Simulation summary

Q: What does DFT (r2SCAN) give for rhombohedral GdCuO2 in No. 166?
A: The phonon entropy at 50 K is 12.8 J/(mol K), the phonon entropy at 100 K is 36.0 J/(mol K), the phonon entropy at 200 K is 75.6 J/(mol K), the phonon entropy at 298 K is 106.4 J/(mol K), the phonon entropy at 600 K is 168.8 J/(mol K) and the phonon entropy at 1000 K is 218.0 J/(mol K).

Q: What does r²SCAN+rVV10 give for CaMg5Sb4 in P-3m1?
A: The phonon entropy at 50 K is 46 J/(mol K), the phonon entropy at 100 K is 132 J/(mol K), the phonon entropy at 200 K is 267 J/(mol K), the phonon entropy at 298 K is 359 J/(mol K), the phonon entropy at 600 K is 528 J/(mol K) and the phonon entropy at 1000 K is 654 J/(mol K).

Q: What does DFT (r2SCAN) give for Au5Sn in R32?
A: The phonon entropy at 50 K is 85.2 J/(mol K), the phonon entropy at 100 K is 169.8 J/(mol K), the phonon entropy at 200 K is 268.2 J/(mol K), the phonon entropy at 298 K is 326.4 J/(mol K), the phonon entropy at 600 K is 430.8 J/(mol K) and the phonon entropy at 1000 K is 507.0 J/(mol K).

Task: estimate the r²SCAN+rVV10 result for cubic SiAs4Se8 in No. 216.
Answer: phonon entropy at 50 K 79 J/(mol K), phonon entropy at 100 K 203 J/(mol K), phonon entropy at 200 K 385 J/(mol K), phonon entropy at 298 K 504 J/(mol K), phonon entropy at 600 K 724 J/(mol K) and phonon entropy at 1000 K 889 J/(mol K)

In the lab, SbI3 (R-3) shows a standard entropy of 215.5 J/(mol K) (hexagonal, 298 K).
Q: What does r²SCAN+rVV10 give for trigonal SbI3?
A: The phonon entropy at 50 K is 55.6 J/(mol K), the phonon entropy at 100 K is 110.4 J/(mol K), the phonon entropy at 200 K is 174.8 J/(mol K), the phonon entropy at 298 K is 214.0 J/(mol K), the phonon entropy at 600 K is 283.2 J/(mol K) and the phonon entropy at 1000 K is 334.0 J/(mol K).

Q: What does r²SCAN+U give for weberite-type Ag2NiCrF7 in Imma?
A: The phonon entropy at 50 K is 40 J/(mol K), the phonon entropy at 100 K is 104 J/(mol K), the phonon entropy at 200 K is 221 J/(mol K), the phonon entropy at 298 K is 309 J/(mol K), the phonon entropy at 600 K is 485 J/(mol K) and the phonon entropy at 1000 K is 622 J/(mol K).

Q: What does r²SCAN+U give for perovskite RbVF3?
A: The phonon entropy at 50 K is 11.5 J/(mol K), the phonon entropy at 100 K is 43.0 J/(mol K), the phonon entropy at 200 K is 99.5 J/(mol K), the phonon entropy at 298 K is 141.5 J/(mol K), the phonon entropy at 600 K is 223.0 J/(mol K) and the phonon entropy at 1000 K is 285.5 J/(mol K).

Task: estimate the DFT (r2SCAN) result for monoclinic K3Ho(PO4)2 in No. 11.
Answer: phonon entropy at 50 K 24 J/(mol K), phonon entropy at 100 K 88 J/(mol K), phonon entropy at 200 K 207 J/(mol K), phonon entropy at 298 K 300 J/(mol K), phonon entropy at 600 K 497 J/(mol K) and phonon entropy at 1000 K 664 J/(mol K)

Task: estimate the DFT (r2SCAN) result for tetragonal Zn3P2S8 in No. 118.
Answer: phonon entropy at 50 K 38 J/(mol K), phonon entropy at 100 K 113 J/(mol K), phonon entropy at 200 K 250 J/(mol K), phonon entropy at 298 K 354 J/(mol K), phonon entropy at 600 K 562 J/(mol K) and phonon entropy at 1000 K 723 J/(mol K)

Task: estimate the DFT (r2SCAN) result for orthorhombic W2CoB2 in No. 71.
Answer: phonon entropy at 50 K 4.5 J/(mol K), phonon entropy at 100 K 23.5 J/(mol K), phonon entropy at 200 K 66.0 J/(mol K), phonon entropy at 298 K 101.0 J/(mol K), phonon entropy at 600 K 176.5 J/(mol K) and phonon entropy at 1000 K 237.5 J/(mol K)

Q: What does DFT (r2SCAN) give for trigonal BaSi4O9 in No. 150?
A: The phonon entropy at 50 K is 11 J/(mol K), the phonon entropy at 100 K is 43 J/(mol K), the phonon entropy at 200 K is 119 J/(mol K), the phonon entropy at 298 K is 193 J/(mol K), the phonon entropy at 600 K is 375 J/(mol K) and the phonon entropy at 1000 K is 536 J/(mol K).

Task: estimate the DFT (r2SCAN) result for monoclinic Na2CuF4 in No. 14.
Answer: phonon entropy at 50 K 11.2 J/(mol K), phonon entropy at 100 K 46.9 J/(mol K), phonon entropy at 200 K 121.1 J/(mol K), phonon entropy at 298 K 179.2 J/(mol K), phonon entropy at 600 K 292.6 J/(mol K) and phonon entropy at 1000 K 379.4 J/(mol K)

Task: estimate the r²SCAN+rVV10 result for orthorhombic BaYAgTe2Se in No. 63.
Answer: phonon entropy at 50 K 46.8 J/(mol K), phonon entropy at 100 K 117.6 J/(mol K), phonon entropy at 200 K 210.6 J/(mol K), phonon entropy at 298 K 268.2 J/(mol K), phonon entropy at 600 K 371.4 J/(mol K) and phonon entropy at 1000 K 447.6 J/(mol K)

Q: What does DFT (r2SCAN) give for orthorhombic RaPbSi2O6 in No. 63?
A: The phonon entropy at 50 K is 31 J/(mol K), the phonon entropy at 100 K is 79 J/(mol K), the phonon entropy at 200 K is 161 J/(mol K), the phonon entropy at 298 K is 225 J/(mol K), the phonon entropy at 600 K is 366 J/(mol K) and the phonon entropy at 1000 K is 484 J/(mol K).

Q: What does r²SCAN+U give for monoclinic Ba2Ni3O8 in No. 12?
A: The phonon entropy at 50 K is 20 J/(mol K), the phonon entropy at 100 K is 62 J/(mol K), the phonon entropy at 200 K is 157 J/(mol K), the phonon entropy at 298 K is 243 J/(mol K), the phonon entropy at 600 K is 436 J/(mol K) and the phonon entropy at 1000 K is 593 J/(mol K).

Task: estimate the DFT (r2SCAN) result for Dy3WO6(BO3) in P63.
Answer: phonon entropy at 50 K 21 J/(mol K), phonon entropy at 100 K 74 J/(mol K), phonon entropy at 200 K 182 J/(mol K), phonon entropy at 298 K 272 J/(mol K), phonon entropy at 600 K 472 J/(mol K) and phonon entropy at 1000 K 638 J/(mol K)

Q: What does r²SCAN+rVV10 give for tetragonal Ag2GaAlSe4 in No. 82?
A: The phonon entropy at 50 K is 60.8 J/(mol K), the phonon entropy at 100 K is 134.4 J/(mol K), the phonon entropy at 200 K is 242.4 J/(mol K), the phonon entropy at 298 K is 314.4 J/(mol K), the phonon entropy at 600 K is 449.6 J/(mol K) and the phonon entropy at 1000 K is 550.4 J/(mol K).

As measured, K2Mg(SO4)2·6H2O (P21/c) has a standard entropy of 536 J/(mol K) for K2Mg(SO4)2(H2O)6 (monoclinic).
Q: What does DFT (r2SCAN) give for K2Mg(SO4)2·6H2O in P21/c?
A: The phonon entropy at 50 K is 53 J/(mol K), the phonon entropy at 100 K is 152 J/(mol K), the phonon entropy at 200 K is 329 J/(mol K), the phonon entropy at 298 K is 474 J/(mol K), the phonon entropy at 600 K is 815 J/(mol K) and the phonon entropy at 1000 K is 1122 J/(mol K).

Task: estimate the r²SCAN+rVV10 result for tetragonal TaCl4F in No. 82.
Answer: phonon entropy at 50 K 37.8 J/(mol K), phonon entropy at 100 K 84.6 J/(mol K), phonon entropy at 200 K 156.6 J/(mol K), phonon entropy at 298 K 208.2 J/(mol K), phonon entropy at 600 K 306.6 J/(mol K) and phonon entropy at 1000 K 381.6 J/(mol K)

Q: What does DFT (r2SCAN) give for rhombohedral LiHoS2 in No. 166?
A: The phonon entropy at 50 K is 11.2 J/(mol K), the phonon entropy at 100 K is 37.2 J/(mol K), the phonon entropy at 200 K is 86.8 J/(mol K), the phonon entropy at 298 K is 122.0 J/(mol K), the phonon entropy at 600 K is 188.8 J/(mol K) and the phonon entropy at 1000 K is 239.2 J/(mol K).

Task: estimate the r²SCAN+rVV10 result for monoclinic Sn3Se2S2 in No. 12.
Answer: phonon entropy at 50 K 49.0 J/(mol K), phonon entropy at 100 K 116.9 J/(mol K), phonon entropy at 200 K 216.3 J/(mol K), phonon entropy at 298 K 281.4 J/(mol K), phonon entropy at 600 K 400.4 J/(mol K) and phonon entropy at 1000 K 488.6 J/(mol K)

Q: What does r²SCAN+rVV10 give for monoclinic C4H14Al2N2O10P2 in No. 14?
A: The phonon entropy at 50 K is 24 J/(mol K), the phonon entropy at 100 K is 78 J/(mol K), the phonon entropy at 200 K is 201 J/(mol K), the phonon entropy at 298 K is 316 J/(mol K), the phonon entropy at 600 K is 626 J/(mol K) and the phonon entropy at 1000 K is 938 J/(mol K).

Q: What does DFT (r2SCAN) give for hexagonal LiSrP in No. 194?
A: The phonon entropy at 50 K is 7.8 J/(mol K), the phonon entropy at 100 K is 27.0 J/(mol K), the phonon entropy at 200 K is 61.2 J/(mol K), the phonon entropy at 298 K is 86.4 J/(mol K), the phonon entropy at 600 K is 135.6 J/(mol K) and the phonon entropy at 1000 K is 173.1 J/(mol K).

Q: What does r²SCAN+rVV10 give for orthorhombic HgZn3Se4 in No. 31?
A: The phonon entropy at 50 K is 54.4 J/(mol K), the phonon entropy at 100 K is 128.0 J/(mol K), the phonon entropy at 200 K is 240.8 J/(mol K), the phonon entropy at 298 K is 315.2 J/(mol K), the phonon entropy at 600 K is 451.2 J/(mol K) and the phonon entropy at 1000 K is 552.0 J/(mol K).

Task: estimate the DFT (r2SCAN) result for tetragonal TbFe2B2 in No. 139.
Answer: phonon entropy at 50 K 7.0 J/(mol K), phonon entropy at 100 K 28.5 J/(mol K), phonon entropy at 200 K 73.0 J/(mol K), phonon entropy at 298 K 110.0 J/(mol K), phonon entropy at 600 K 187.5 J/(mol K) and phonon entropy at 1000 K 249.0 J/(mol K)

Task: estimate the r²SCAN+U result for monoclinic Fe6O7F5 in No. 5.
Answer: phonon entropy at 50 K 14 J/(mol K), phonon entropy at 100 K 70 J/(mol K), phonon entropy at 200 K 216 J/(mol K), phonon entropy at 298 K 344 J/(mol K), phonon entropy at 600 K 617 J/(mol K) and phonon entropy at 1000 K 837 J/(mol K)

Task: estimate the r²SCAN+rVV10 result for LaBiS3 in P21/m.
Answer: phonon entropy at 50 K 24.0 J/(mol K), phonon entropy at 100 K 66.0 J/(mol K), phonon entropy at 200 K 133.5 J/(mol K), phonon entropy at 298 K 179.0 J/(mol K), phonon entropy at 600 K 263.5 J/(mol K) and phonon entropy at 1000 K 327.0 J/(mol K)

Task: estimate the DFT (r2SCAN) result for tetragonal CaMg2MnSe4 in No. 139.
Answer: phonon entropy at 50 K 31.2 J/(mol K), phonon entropy at 100 K 103.2 J/(mol K), phonon entropy at 200 K 216.0 J/(mol K), phonon entropy at 298 K 289.6 J/(mol K), phonon entropy at 600 K 425.6 J/(mol K) and phonon entropy at 1000 K 527.2 J/(mol K)

As measured, SnSe2 (P-3m1) has a standard entropy of 28.45 cal/(mol K) (298 K, derived from dissociation pressure at 360-600 C, dew-point vapour pressure).
Task: estimate the r²SCAN+rVV10 result for 4H-SnSe2 in P63mc.
Answer: phonon entropy at 50 K 15.6 J/(mol K), phonon entropy at 100 K 43.8 J/(mol K), phonon entropy at 200 K 86.7 J/(mol K), phonon entropy at 298 K 114.9 J/(mol K), phonon entropy at 600 K 165.9 J/(mol K) and phonon entropy at 1000 K 204.0 J/(mol K)

Q: What does r²SCAN+U give for hexagonal elpasolite Cs2NaCrF6?
A: The phonon entropy at 50 K is 39 J/(mol K), the phonon entropy at 100 K is 106 J/(mol K), the phonon entropy at 200 K is 219 J/(mol K), the phonon entropy at 298 K is 301 J/(mol K), the phonon entropy at 600 K is 464 J/(mol K) and the phonon entropy at 1000 K is 588 J/(mol K).

When FePO4 (P3121) is measured, the standard entropy is 122.2 J/(mol K) (298.15 K, PPMS calorimetry).
Task: estimate the r²SCAN+U result for orthorhombic FePO4 in No. 33.
Answer: phonon entropy at 50 K 15.6 J/(mol K), phonon entropy at 100 K 37.8 J/(mol K), phonon entropy at 200 K 79.2 J/(mol K), phonon entropy at 298 K 113.4 J/(mol K), phonon entropy at 600 K 193.8 J/(mol K) and phonon entropy at 1000 K 262.8 J/(mol K)

Q: What does r²SCAN+rVV10 give for Cr4GeTe8 in F-43m?
A: The phonon entropy at 50 K is 77 J/(mol K), the phonon entropy at 100 K is 203 J/(mol K), the phonon entropy at 200 K is 389 J/(mol K), the phonon entropy at 298 K is 510 J/(mol K), the phonon entropy at 600 K is 732 J/(mol K) and the phonon entropy at 1000 K is 896 J/(mol K).